Simulation summary

We ran r²SCAN on Sc6Sn2ON in Fm-3m and found that its convex hull distance ΔE_hull is 51 meV/atom, its E_coh is 5.29 eV/atom, its electronic density of states at the Fermi level N(EF) is 0.73 per eV per atom, its band-structure Sommerfeld coefficient γ_band is 17.3 mJ/(mol K²), its D_calc is 5.10 g/cm3 and its formation energy with SOC is -1.459 eV/atom.
When tetragonal Sn₃NiY in I4mm is calculated with r²SCAN, the convex hull distance ΔE_hull is 162 meV/atom, the E_coh is 4.03 eV/atom, the electronic density of states at the Fermi level N(EF) is 0.39 per eV per atom, the band-structure Sommerfeld coefficient γ_band is 4.65 mJ/(mol K²), the D_calc is 7.17 g/cm3 and the formation energy with SOC is -0.318 eV/atom.
We ran PBEsol+DMFT on trigonal VHf₂S₃Se₃ in P3m1 and found that its γ is 70.605 mJ/(mol K²).
We ran r²SCAN on orthorhombic In₄AgPtSr₂ in Amm2 and found that its convex hull distance ΔE_hull is 26 meV/atom, its E_coh is 3.32 eV/atom, its electronic density of states at the Fermi level N(EF) is 0.38 per eV per atom, its band-structure Sommerfeld coefficient γ_band is 7.20 mJ/(mol K²), its D_calc is 7.68 g/cm3 and its formation energy with SOC is -0.601 eV/atom.
When tetragonal Al₂ZnTi₅ in I4/mmm is calculated with r²SCAN, the convex hull distance ΔE_hull is 53 meV/atom, the E_coh is 4.28 eV/atom, the electronic density of states at the Fermi level N(EF) is 0.97 per eV per atom, the band-structure Sommerfeld coefficient γ_band is 18.24 mJ/(mol K²) and the D_calc is 4.63 g/cm3.
We ran PET-OMAD-S (machine-learned potential) on tetragonal NiIr in P4/mmm and found that its frequency of the lowest Γ-point optical mode (negative values denote imaginary frequencies) is 195.3 cm^-1, its average linear thermal expansion coefficient at 300 K is 8.128 10⁻⁶/K, its basal-plane linear expansion coefficient α⊥ at 300 K is 6.386 10⁻⁶/K, its linear thermal expansivity along c at 300 K is 11.61 10⁻⁶/K, its Grüneisen parameter at 300 K is 2.150 and its heat capacity at 300 K under constant pressure is 47.60 J/(mol K).
We ran r²SCAN on Co3Pt in C2/m and found that its convex hull distance ΔE_hull is 87 meV/atom, its E_coh is 4.99 eV/atom, its electronic density of states at the Fermi level N(EF) is 0.73 per eV per atom, its band-structure Sommerfeld coefficient γ_band is 6.92 mJ/(mol K²), its D_calc is 12.72 g/cm3 and its formation energy with SOC is -0.027 eV/atom.
We ran PET-OMAD-S (machine-learned potential) on zincblende magnesium selenide (MgSe) (at 0.5 GPa) and found that its average linear thermal expansion coefficient at 300 K is 6.652 10⁻⁶/K, its Grüneisen parameter at 300 K is 0.634, its heat capacity at 300 K under constant pressure is 46.24 J/(mol K) and its entropy S at T = 298.15 K is 69.30 J/(mol K). Measurements on MgSe (phase not stated) at ambient pressure find a standard entropy of 62.8 J/(mol K) (298 K). Measurements on MgSe (rock salt, Fm-3m) at ambient pressure find a heat capacity of 47.98 J/(mol K) (298 K).
We ran PBEsol+DMFT on cubic IrMoTaSc in F4̄3m (on the lattice of TiTaMoIr) and found that its γ is 13.560 mJ/(mol K²).
When tetragonal Sn₂Ag₂La in P4/nmm is calculated with r²SCAN, the convex hull distance ΔE_hull is 26 meV/atom, the E_coh is 3.69 eV/atom, the electronic density of states at the Fermi level N(EF) is 0.44 per eV per atom, the band-structure Sommerfeld coefficient γ_band is 5.20 mJ/(mol K²), the D_calc is 7.98 g/cm3 and the formation energy with SOC is -0.450 eV/atom.
When hexagonal Ta₄GeC₂S in P6̄m2 is calculated with r²SCAN, the convex hull distance ΔE_hull is 71 meV/atom, the E_coh is 7.40 eV/atom, the electronic density of states at the Fermi level N(EF) is 0.38 per eV per atom, the band-structure Sommerfeld coefficient γ_band is 7.20 mJ/(mol K²), the D_calc is 12.75 g/cm3 and the formation energy with SOC is -0.664 eV/atom.
When rhombohedral Co₂LaSi in R3̄m is calculated with r²SCAN, the convex hull distance ΔE_hull is 99 meV/atom, the E_coh is 4.89 eV/atom, the electronic density of states at the Fermi level N(EF) is 0.78 per eV per atom, the band-structure Sommerfeld coefficient γ_band is 7.40 mJ/(mol K²) and the D_calc is 6.38 g/cm3.
We ran r²SCAN on orthorhombic Pt₅Cr₃ in Cmmm and found that its E_coh is 5.26 eV/atom, its electronic density of states at the Fermi level N(EF) is 0.85 per eV per atom, its band-structure Sommerfeld coefficient γ_band is 16.00 mJ/(mol K²), its D_calc is 16.1 g/cm3 and its formation energy with SOC is -0.390 eV/atom.
When trigonal ditantalum nitride (Ta2N) in P3̄1m is calculated with a learned potential, harmonic, at constant volume, without any electrons' part, on a structure that the potential relaxed and DFT didn't, the constant-volume heat capacity CV at 298 K (MLIP, harmonic approximation) is 60.6 J/(mol K). As measured, Ta2N (P63/mmc) has a heat capacity of 67.8 J/(mol K) (300 K, bulk material).
We ran PBEsol+DMFT on orthorhombic CoPtGeSi in Pmn2₁ and found that its γ is 2.240 mJ/(mol K²).
When SrBi3 in Pm-3m is calculated with r2SCAN+rVV10, harmonic, at constant volume, the molar heat capacity at constant volume at 298 K (harmonic, r²SCAN) is 98.8 J/(mol K).
When tetragonal InCoTiHf in P4mm (+2% uniaxial strain along [110], other dimensions held) is calculated with PBEsol+DMFT, the γ is 14.004 mJ/(mol K²).
We ran r²SCAN on orthorhombic AlMoSc in Amm2 and found that its convex hull distance ΔE_hull is 45 meV/atom, its E_coh is 4.72 eV/atom, its electronic density of states at the Fermi level N(EF) is 0.70 per eV per atom, its band-structure Sommerfeld coefficient γ_band is 4.95 mJ/(mol K²) and its D_calc is 5.17 g/cm3.
When Cu₅Sn₄ with 3/15 of the Cu sublattice occupied by Co is calculated with r²SCAN, the relative formation volume is -8.16 %, the heat of formation (ΔH_form) is -0.0365 eV/atom and the formation energy relative to competing phases is 0.0095 eV/atom.
We ran a learned potential, quasi-harmonic to first order, at constant pressure, without any electrons' part, on a structure that the potential relaxed and DFT didn't on beta-strontium orthosilicate (Sr2SiO4) and found that its constant-pressure heat capacity at 300 K from a machine-learning potential is 131.6 J/(mol K). As measured, Sr2SiO4 (P21/c) has a heat capacity of 134.3 J/(mol K) (298.15 K, evaluated compilation).
We ran r2SCAN+rVV10 on orthorhombic Al₂Ba₃As₄ in Pnma and found that its S_vib at 50 K is 52.2 J/(mol K), its S_vib at 100 K is 137.7 J/(mol K), its S_vib at 200 K is 261.9 J/(mol K), its S_vib at 298 K is 344.7 J/(mol K), its S_vib at 600 K is 496.8 J/(mol K) and its S_vib at 1000 K is 610.2 J/(mol K).
We ran r2SCAN+DMFT at 600 K with a fixed double counting on monoclinic NiFe₃Y₆ in Cm (double counting: fixed, bands: r2scan, kelvin: 600) and found that its magnetic-ion contribution to the states at the poorer edge of the DMFT gap (0 if there is no gap or a wide band sets it) is 0.00 % and its electronic heat capacity coefficient by DMFT is 74 mJ/(mol K²).
When hexagonal molybdenum phosphide (MoP) is calculated with r²SCAN, the average linear thermal expansion coefficient at 300 K is 5.450 10⁻⁶/K, the Grüneisen parameter at 300 K is 1.504, the heat capacity at 300 K under constant pressure is 42.96 J/(mol K) and the entropy S at T = 298.15 K is 41.38 J/(mol K).
We ran PET-MAD, harmonic, on a structure that the potential relaxed and DFT didn't on WAl2As4 in P21 and found that its first phononic band gap edge ratio from a machine-learned interatomic potential (upper/lower, 1 when there is no gap) is 1.03, its zero-point vibrational energy (ZPVE) from a machine-learning interatomic potential is 39.4 meV/atom and its vibrational entropy at 298 K from a machine-learning potential is 200.2 J/(mol K).
When monoclinic Ga₈ZnAg₂ in C2/m is calculated with r²SCAN, the convex hull distance ΔE_hull is 102 meV/atom, the E_coh is 2.63 eV/atom, the electronic density of states at the Fermi level N(EF) is 0.30 per eV per atom, the band-structure Sommerfeld coefficient γ_band is 7.8 mJ/(mol K²) and the D_calc is 6.75 g/cm3.
We ran r²SCAN on tetragonal Fe₆La₂SrSi₆ in I4/mmm and found that its convex hull distance ΔE_hull is 57 meV/atom, its E_coh is 4.78 eV/atom, its electronic density of states at the Fermi level N(EF) is 0.48 per eV per atom, its band-structure Sommerfeld coefficient γ_band is 16.9 mJ/(mol K²) and its D_calc is 5.56 g/cm3.
We ran r²SCAN on orthorhombic SnIrLa in Pnma and found that its convex hull distance ΔE_hull is 15 meV/atom, its E_coh is 5.64 eV/atom, its electronic density of states at the Fermi level N(EF) is 0.53 per eV per atom, its band-structure Sommerfeld coefficient γ_band is 3.75 mJ/(mol K²), its D_calc is 10.71 g/cm3 and its formation energy with SOC is -0.856 eV/atom.
When tetragonal Zr₂CN in P4/mmm is calculated with r²SCAN, the convex hull distance ΔE_hull is 9 meV/atom, the E_coh is 7.47 eV/atom, the electronic density of states at the Fermi level N(EF) is 0.24 per eV per atom, the band-structure Sommerfeld coefficient γ_band is 2.24 mJ/(mol K²) and the D_calc is 6.89 g/cm3.
We ran r2SCAN, quasi-harmonic to first order, at constant pressure, with the electrons' part, if any on hexagonal Ga₂FeZr₆ in P6̄2m and found that its constant-pressure heat capacity Cp at 300 K computed with the r2SCAN functional is 225.0 J/(mol K).
We ran r²SCAN on rhombohedral molybdenum diboride (MoB2) and found that its CV,m at 50 K is 2.4 J/(mol K), its CV,m at 100 K is 12.6 J/(mol K), its CV,m at 200 K is 33.0 J/(mol K), its CV,m at 298 K is 47.4 J/(mol K), its CV,m at 600 K is 65.4 J/(mol K) and its CV,m at 1000 K is 71.1 J/(mol K).
When monoclinic Ru₃Ca₂O₈ in C2/m is calculated with r²SCAN, the S_vib at 50 K is 13 J/(mol K), the S_vib at 100 K is 53 J/(mol K), the S_vib at 200 K is 150 J/(mol K), the S_vib at 298 K is 239 J/(mol K), the S_vib at 600 K is 434 J/(mol K) and the S_vib at 1000 K is 592 J/(mol K).
When orthorhombic Ga₆Cu₆La in Immm is calculated with r²SCAN, the convex hull distance ΔE_hull is 25 meV/atom, the E_coh is 3.69 eV/atom, the electronic density of states at the Fermi level N(EF) is 0.23 per eV per atom, the band-structure Sommerfeld coefficient γ_band is 7.0 mJ/(mol K²) and the D_calc is 8.06 g/cm3.